Computed values

Formula; Space group; Case; Functional; Remark; Result; experiment
HgAsP; P3m1; -; r2SCAN and r2SCAN+rVV10; -; "refractive index n⊥ for polarisation normal to c 3.893; refractive index for polarisation parallel to the c-axis 3.261"; -
Cu2TlAlSe4; I-42m; -; PET-OMat-S (machine-learned potential); -; volume 24 Å³/atom; -
Pt8NiPd; P4/m; -; DFT (PBEsol); -; "mean density of states in a window of roughly ±0.2 eV centred on EF 1.694 states/eV per atom; spin polarization near the Fermi level -14.96 %; maximum spin magnetic moment on a single atom 0.646 μ_B"; -
ZnMg2Te3; Cc; antisite Mg on the Zn sublattice, in the growth that favours it most; r2SCAN+rVV10 with HSE06 band edges; -; midgap formation energy -0.03 eV; -
WBa2N3; P-1; at 300 K; r2SCAN meta-GGA; -; "lattice thermal conductivity along the a axis 2.3 W/(m K); b-axis lattice thermal conductivity 2.4 W/(m K); κL along c 2.8 W/(m K)"; -
MoMgSc; P4/nmm; -; r2SCAN meta-GGA; -; "wavelength of the dip in R(λ) 580 nm; reflectance at the local minimum of the reflection spectrum 56 %"; -
ThPd6Pb; P4/mmm; -; r2SCAN meta-GGA; -; volume 18 Å³/atom; -
PtPd2Ni; P4mm; -; r2SCAN meta-GGA; -; "per-atom electron population of the occupied Ni(3d) states 8.7; centre of gravity of the occupied Ni 3d states with respect to the Fermi energy -2.27 eV; per-atom electron population of the occupied Pd(4d) states 9.3; centre of gravity of the occupied Pd 4d states with respect to the Fermi energy -2.73 eV; per-atom electron population of the occupied Pt(5d) states 9.0; centre of gravity of the occupied Pt 5d states with respect to the Fermi energy -3.47 eV"; -
Pt5ZrP; P4/mmm; -; r2SCAN meta-GGA; -; "electric field gradient Vzz at Zr 0.03 ×10²¹ V/m²; electric field gradient Vzz at P 2.56 ×10²¹ V/m²; quadrupole asymmetry parameter for phosphorus 0.00"; -
CuLiO; I4/mmm; F dopant on an O site, in the growth that favours it most; r2SCAN with HSE06 band edges; -; "formation energy in the +1 charge state with the Fermi level at the valence band maximum 1.64 eV; formation energy in the -1 charge state with the Fermi level at the valence band maximum 4.74 eV"; -
RuPS; P21/c; (001) face, terminated by P over S; r2SCAN meta-GGA; -; surface energy σ 1.1 J m⁻²; -
Be2AgRb3F8; P-3m1; -; r2SCAN meta-GGA; -; "average volume of rubidium atoms by Bader partitioning 24.8 Å^3; average volume of silver atoms by Bader partitioning 18.2 Å^3; average volume of beryllium atoms by Bader partitioning 1.3 Å^3; average volume of fluorine atoms by Bader partitioning 15.7 Å^3"; -
CaNa2F4; I41/amd; -; HSE06 hybrid DFT; -; "computed minimum direct band gap 8.89 eV; computed energy gap including spin-orbit interaction 8.88 eV"; -
CsV3O12Te2; P63; -; r2SCAN meta-GGA; -; "average volume of cesium atoms by Bader partitioning 33.6 Å^3; average volume of vanadium atoms by Bader partitioning 6.5 Å^3; average volume of tellurium atoms by Bader partitioning 19.2 Å^3; average volume of oxygen atoms by Bader partitioning 14.0 Å^3"; -
Al4NP2As; Cm; on the lattice of Ga4NP2As; MACE-MPA-0 (machine-learned potential); -; lowest zone-centre optic mode frequency (negative when imaginary) 93.48 cm⁻¹; -
monolayer PtS2 stacked on monolayer WSeTe; -; -; r2SCAN+rVV10; -; "E_bind 16.20 meV Å⁻²; interlayer distance 3.644 Å; interface dipole Δ 0.181 eV"; -
PaCu2Rb2Se4; C2/m; -; r2SCAN+rVV10; -; "energy above the ground-state hull 0.0 meV/atom; cohesive energy Ec 4.26 eV/atom; density 5.97 g/cm3; formation energy per atom including spin-orbit coupling -1.190 eV/atom"; -
lithium orthoantimonate (Li3SbO4); P2/c; -; HSE06 hybrid DFT; -; "lattice constant a 5.117 Å; b lattice parameter 6.079 Å; unit-cell edge length c 5.109 Å; density 4.551 g/cm3; mean nearest-neighbour (NN) spacing 1.994 Å; lattice angle β of the conventional cell 108.5 degrees"; a = 5.158, b = 6.092, c = 5.14 Å (powder, X-ray Rietveld refinement, on the paper's own axes)
bismuth orthosilicate (Bi4Si3O12); I-43d; -; vdW-DF-cx; -; computed minimum direct band gap 4.06 eV; optical gap 4.35 eV (single crystal, transmission cut-off wavelength)
rubidium tetrachlorocuprate(II) (Rb2CuCl4); Cmce; -; r2SCAN+U+rVV10; -; total magnetic moment per atom 0.1 μB/atom; -
CoLi2Si3; P63/mmc; spin-orbit: if heavy; isotropic Eliashberg theory in r2SCAN; -; r2SCAN superconducting transition temperature from isotropic Eliashberg theory including any spin-orbit correction 0.4 K; -
Ga3Zr10Sb3; P-62m; -; r2SCAN meta-GGA; -; "first-neighbor distance r(Zr–Zr) 2.77 Å; Zr–Ga nearest-neighbor distance 2.83 Å; Zr–Sb nearest-neighbor distance 2.87 Å"; -
Fe8Nb3Ta; R3m; spins ferromagnetic; rVV10; -; "mean density of states in a window of roughly ±0.4 eV centred on EF 1.312 states/eV per atom; spin polarization near the Fermi level -5.97 %; maximum spin magnetic moment on a single atom 1.393 μ_B"; -
Pu2PaTl3Se6; C2/m; -; r2SCAN+rVV10; One compound that might be among its lowest competing phases, PaPu2Se5 (structure by analogy, space group Pnma, with 32 atoms in its primitive cell), went uncalculated, so the energy above the hull may be too low; energy above the ground-state hull 23 meV/atom; -